DFT results

Calculations on MgTi2O5(110) [Cmcm] with a HfO2(100) [Pca2_1] overlayer with r²SCAN+rVV10 yield an ideal work of separation (W_sep) of 1.58 J/m², a minimum distance across the interface d_min of 1.88 Å and an interfacial dipole shift of 1.13 eV. With r²SCAN with HSE06 band edges, we obtain for the C_O defect in B8 BaO an unpaired-electron count n_unp at a net charge of +4 of 0.00, an unpaired-electron count n_unp at a net charge of +3 of 1, an unpaired-electron count n_unp at a net charge of 0 of 2 and an unpaired-electron count n_unp at a net charge of -1 of 1. Calculations on AlF3(0001) [R-3c] with a HfTe5(010) [Cmcm] overlayer with r²SCAN+rVV10 (remark: this method failed a lab check: work of separation) yield an ideal work of separation (W_sep) of 0.13 J/m². With SevenNet-l3i5 (machine-learned potential), we obtain for ScInN2 (P-4m2) (+0.75% uniaxial strain along [001]) a volume of 15 Å³ per atom. With GGA-PBEsol, we obtain for ScAgSe2 (P3m1) a volume of 23 Å³ per atom. Calculations on Sr4Ca3Ag (P4/mmm) with r²SCAN yield an average Bader volume of Sr of 31.1 Å^3, an average Bader volume of Ca of 60.2 Å^3 and an average Bader volume of Ag of 47.0 Å^3. Calculations on a (001) slab of La2MgO4 (Cmce) (terminated by a half-occupied layer of O over O, from the bulk band edges) with HSE yield an E_vac − E_VBM of 6.7 eV. Calculations on BaMgAsF (P4/nmm) (temperature: 600 K) with r²SCAN yield a lattice thermal conductivity κL of an individual 100 nm crystallite along the a axis of 2.5 W/(m·K), a b-axis lattice thermal conductivity of a single 100 nm grain of 2.5 W/(m·K) and a lattice thermal conductivity along the c axis within a single 100 nm grain of 0.77 W/(m·K). Calculations on the V_W[0] defect in WMo5C3 (Cm) (36-site supercell) with r²SCAN+SOC yield a density of states N(E) averaged over approximately EF ± 0.4 eV of 0.477 states/eV per atom. With r²SCAN+U, we obtain for Ag2MnAuCl8 (P-1) a mean net atomic charge of Ag from Bader analysis of 0.71 e, a mean net atomic charge of Mn from Bader analysis of 1.58 e, a mean net atomic charge of Au from Bader analysis of 0.85 e and a mean net atomic charge of Cl from Bader analysis of -0.48 e. Calculations on Sr2Co2Ge2N (C2/m) with r²SCAN yield a Vzz(Sr) of -1.59 ×10²¹ V/m², a strontium electric field gradient (EFG) asymmetry parameter of 0.83, a magnitude of the Sr quadrupole coupling constant of 11.7 MHz, a position of the highest-frequency peak in the strontium NQR spectrum of 1.84 MHz, a Vzz(Co) of -3.61 ×10²¹ V/m² and a cobalt electric field gradient (EFG) asymmetry parameter of 0.99. Calculations on FrVTe2 (C2/c) with r²SCAN+rVV10 yield a Vzz(Te) of -4.10 ×10²¹ V/m² and a tellurium electric field gradient (EFG) asymmetry parameter of 0.77. Calculations on p-type transport in C8H4N4O2Pb (C222_1) with r²SCAN with spin–orbit coupling yield a thermopower at 300 K for a doping level of 1e+18 cm⁻³ of 714 uV/K, a thermopower at 300 K for a doping level of 1e+19 cm⁻³ of 516 uV/K, a thermopower at 300 K for a doping level of 1e+20 cm⁻³ of 318 uV/K and a thermopower at 300 K for a doping level of 1e+21 cm⁻³ of 122 uV/K. Calculations on Sr2Pt3Zn4In (P-4m2) with r²SCAN yield a heat of formation of -0.7 eV/atom. Calculations on KW2O6 (Cmmm) with r²SCAN yield a volume of 14 Å³ per atom. Calculations on CoCu2In2 (P3m1) with r²SCAN (remark: doubtful; without LO-TO splitting) yield a highest phonon wavenumber at q = 0 (without LO–TO splitting) of 213 cm⁻¹. Calculations on GeTe(100) [Fm-3m] with a TiSb2(110) [I4/mcm] overlayer with r²SCAN+rVV10 (remark: this method failed a lab check: work of separation) yield an ideal work of separation (W_sep) of 1.35 J/m². With r²SCAN+rVV10 with HSE06 band edges, we obtain for the V_P defect in Zn2Sn2As3P (C2) (under the most favorable growth conditions for the defect) (remark: further charges may be stable) a formation energy ΔEf with the Fermi level at the center of the bandgap of 1.38 eV. Calculations on C11H9N5S (P-1) with r²SCAN+rVV10 yield a CBM effective mass of 6.70 mₑ. Calculations on Sc4GeCl6 (Pbam) with r²SCAN+rVV10 yield an average Bader volume of Sc of 11.1 Å^3, an average Bader volume of Ge of 28.7 Å^3 and an average Bader volume of Cl of 29.9 Å^3. When SnSSe (alloy, P-3m1) is measured, the band gap is 1.59 eV (nanostructure, diffuse reflectance). With GW (G0W0@r²SCAN), we obtain for the Te_Se defect (site 2 of 2) in SnSSe (R3m) (1 of 8 replaced) a calculated width of the largest electronic gap close to EF of 0.927 eV and a calculated E_LUMO − E_HOMO of 0.927 eV. Calculations on Te0.67Ge0.2S0.13 glass with r²SCAN+rVV10 (remark: a learned potential made the glass) yield a density of 5.108 g/cc, a Young's modulus E of 19.863 GPa, a CN_avg of 2.503, an avg. bond length of 2.629 Å and an E_form of 0.018 eV/atom. With r²SCAN, we obtain for F on O's site next to a vacancy of Ti in anatase TiO2 (I41/amd) (remark: the host may rearrange around F_O–v_Ti(+1); the host may rearrange around v_Ti(0)) an E_bind for (F_O-V_Ti)[+] formed from F_O[+] + V_Ti[0] (positive if bound) of 0.47 eV. With r²SCAN with HSE06 band edges, we obtain for crystalline CrRu on ZrO2, with 4.5 O/nm² at the interface (remark: a learned potential made the glass; doubtful) a hole injection barrier of 3.48 eV.